## rock-salt ScN in Fm-3m, Sc vacancy
r2SCAN with HSE06 band edges results
remark: further charges may be stable
zero phonon line (hole capture at charge +2): 0.60 eV
relaxation energy (hole capture at charge +2): 1.21 eV

## C18H10Cl2O2S2 in P-1, -3.6% uniaxial strain along [100]
TASK results
theoretical smallest direct gap: 1.530 eV
measured: unstrained C18H10Cl2O2S2 (P-1): optical gap = 2.08 eV (295 K, optical spectroscopy)

## Co2PdTi3 in P4/mmm
r2SCAN results
mean interband ε2 from 800 to 2500 nm: 42

## Al5P2Sb3 in I-4m2
r2SCAN results
lowest optical phonon at the zone centre (negative if imaginary): 60.63 cm⁻¹
mean lattice thermal conductivity at 300 K: 30.11 W/(m K)
lattice thermal conductivity across the c axis at 300 K: 35.62 W/(m K)
mean lattice thermal conductivity at 300 K with a single isotope of each element: 30.81 W/(m K)

## CrNiPd2 in P4/mmm
r2SCAN results
bulk modulus: 164 GPa

## HfN6VW4 in P3m1
PBEsol results
remark: not the ground state; doubtful
density of states within about 0.4 eV of the Fermi level: 0.599 states/eV per atom

## AlSiO3 in P-31m, C on O's site, in the growth that favours it most
r2SCAN with HSE06 band edges results
formation energy with Fermi level in mid gap: 4.43 eV

## Sr2Sn (101) [Pnma]/Sr4As2O (001) [I4/mmm] junction
r2SCAN+rVV10 results
work of separation: 0.824 J/m²
shortest distance across: 3.01 Å
interface dipole: 0.327 eV

## NbO4V in P2/c, at 300 K
r2SCAN+U results
cubic forces at classical thermal displacements percent of harmonic: 15
four phonon percent of heat carrying phonons scattering: 4
tunnelling percent of conductivity: 4

## Ag2CaS4Sn in I222
r2SCAN results
energy of formation: -0.81 eV/atom

## AgIn2AsS2 in I-4m2
PBEsol+D3 results
volume: 25.1 Å³/atom

## Ti5Si4 (001) [P41212]/SrPo (100) [Fm-3m] junction
r2SCAN+rVV10 results
remark: this method failed a lab check: work of separation
work of separation: 1.24 J/m²

## hexagonal BN, (Mg_B–Mg_B) defect complex
PBE0 results
remark: Mg_B–Mg_B can rearrange into a lower defect
binding energy (positive if they attract) (Mg_B(0) + Mg_B(0) → Mg_B–Mg_B(0)): 2.85 eV
binding energy (positive if they attract) (Mg_B(-1) + Mg_B(-1) → Mg_B–Mg_B(-2)): 0.54 eV

## a-Hf-Nb-Bi-O (cation ratio Hf:Nb:Bi = 69:25:6)
r2SCAN+rVV10 results
remark: a learned potential made the glass
density: 7.894 g/cm³
Young's modulus: 117.615 GPa
mean coordination of the cations: 6.172
mean bond length: 2.086 Å
formation energy: -3.366 eV/atom

## AlAu5 in P4/mmm, +1.6% biaxial strain in the (001) plane
SevenNet-l3i5 (machine-learned potential) results
energy relative to the unstrained cell: 2.163 meV/atom
mean in-plane stress, positive in tension: 1.282 GPa

## monoclinic Ga2O3, (Ge_Ga–N_O) defect complex
HSE06 results
remark: Ge_Ga–N_O(+5) is lower with its parts further apart; Ge_Ga–N_O(+5) may not be converged
binding energy (positive if they attract) (Fermi level at the host's own trapped hole's level): -1.72 eV

## diamond cubic Si, (S_Si–Cl_i) defect complex
HSE06 results
net spin moment (charge +1): 0 μB
net spin moment (charge 0): 1 μB

## La3Ni2In3 in C2/m
r2SCAN results
states at the Fermi level: 0.61 per eV per atom

## AgNbS4Tl2 in Fddd
r2SCAN+rVV10 results
electron density of states mass: 1.6 m_e
effective density of conduction states at 300 K: 5.1e+19 per cm³
distance to the next conduction band: 0.10 eV
hole mass: 0.86 m_e
hole density of states mass: 1.4 m_e
effective density of valence states at 300 K: 4.2e+19 per cm³

## ScAg/AlGaN2 (000-1) stack
r2SCAN with HSE06 band edges results
remark: this method failed its lab check
electron barrier: 1.31 eV
hole barrier: 2.87 eV

## CdCsSmTe3 in Cmcm
r2SCAN and r2SCAN+rVV10 results
static permittivity: 12.0

## O3PY3 in C2/m
r2SCAN results
electronic permittivity: 6.32
ionic permittivity: 18.8
refractive index: 2.51
birefringence: 0.453
reflectance below the gap: 0.186
electronic polarisability: 18.3 Å³ per formula unit

## AgBrCl3Ga in P1
HSE06 results
energy of formation: -1.04 eV/atom

## AuBaP in P-6m2, +1% uniaxial strain along [0001]
SevenNet-0 (machine-learned potential) results
energy relative to the unstrained cell: 0.436 meV/atom
uniaxial stress, positive in tension: 0.520 GPa